First-principles data

- HfTi3Se8 in C2/m, pressure: 1.5 GPa: r²SCAN V/N 22.2 Å³/atom
- Mg2CdGeS4 in Cm, (001) biaxial strain, ε = +3%: vdW-DF-C09 V/N 19.8 Å³/atom
- Ti3NiRh2GaAl2 in Amm2: r²SCAN V/N 14.6 Å³/atom
- Ca2CuO2Cl in R-3m: r²SCAN V/N 18.2 Å³/atom
- Ga2Al2N3P in Cmm2: MACE-MPA-0 (machine-learned potential) V/N 13.2 Å³/atom
- BaLa2ZnO5 in I4/mcm: PBE V/N 15.7 Å³/atom [experiment: volume 15.37 Å³/atom (diffraction)]
- NaNbF6 in Fm-3m: AM05 V/N 19.0 Å³/atom
- Cs2AsBrCl6 in Fm-3m: r2SCAN+rVV10 V/N 30.9 Å³/atom
- Y2Pd3AuAl4 in P-4m2: r²SCAN V/N 18.7 Å³/atom
- Au2InSn in R3m: r²SCAN V/N 23.1 Å³/atom
- Ba6AsTe2At3 in C2/m: r2SCAN+rVV10 V/N 43.3 Å³/atom
- BiInO3 in Pna21, (001) biaxial strain, ε = -1.2%: PBEsol V/N 13.9 Å³/atom [experiment: unstrained BiInO3 (Pna21): volume 13.99 Å³/atom (diffraction)]
- LiTc3As2 in C2/m: r²SCAN V/N 16.2 Å³/atom
- UPtGe in Pnma: r²SCAN V/N 20.1 Å³/atom [experiment: UPtGe (Imm2): volume 19.36 Å³/atom (diffraction)]
- chalcopyrite AgGaS2: HSE06 V/N 21.8 Å³/atom [experiment: volume 21.15 Å³/atom (diffraction)]
- C16H11BrO in P21/c: HSE06+D3 V/N 10.6 Å³/atom [experiment: volume 10.64 Å³/atom (153 K, diffraction)]
- LaNi2Ga in P63/mmc: r²SCAN V/N 18.2 Å³/atom
- K2SBr5Cl in I4mm: MS0 V/N 30.5 Å³/atom
- ScIrB4 in Pbam: r²SCAN V/N 9.6 Å³/atom
- Fr2SrNb2O7 in C2/m: r²SCAN V/N 17.1 Å³/atom
- LiSn2As2 in R3m: rev-vdW-DF2 V/N 25.7 Å³/atom
- Sc6Zn6SnPb2 in C2/m: PBEsol V/N 19.0 Å³/atom
- Y4RhIn in F-43m: r²SCAN V/N 26.7 Å³/atom
- antifluorite K2O in Fm-3m: vdW-DF3-opt2 V/N 21.4 Å³/atom [experiment: volume 22.22 Å³/atom (diffraction)]
- K2SrCdSb2 in Pmc21: r2SCAN+rVV10 V/N 33.1 Å³/atom
- SiSe2 in P63/mmc: rVV10 V/N 21.4 Å³/atom [experiment: SiSe2 (Ibam): volume 28.28 Å³/atom (diffraction)]
- Cu2CoGeTe4 in I-42m: r²SCAN (remark: not the ground state) V/N 26.5 Å³/atom
- Pb4CdSTe4 in R-3m, -0.8% biaxial strain in the (0001) plane: HSE06 V/N 31.2 Å³/atom
- MgZr3N in Pm-3m: r²SCAN V/N 18.4 Å³/atom
- Ta2O5 in Cmmm, (001) biaxial strain, ε = +2%: PBEsol V/N 14.3 Å³/atom [experiment: unstrained Ta2O5 (Pmmm): volume 12.73 Å³/atom (diffraction)]
- AgCuSn in F-43m: PBEsol V/N 18.7 Å³/atom
- SbTeAt in P3m1: r2SCAN+rVV10 V/N 37.4 Å³/atom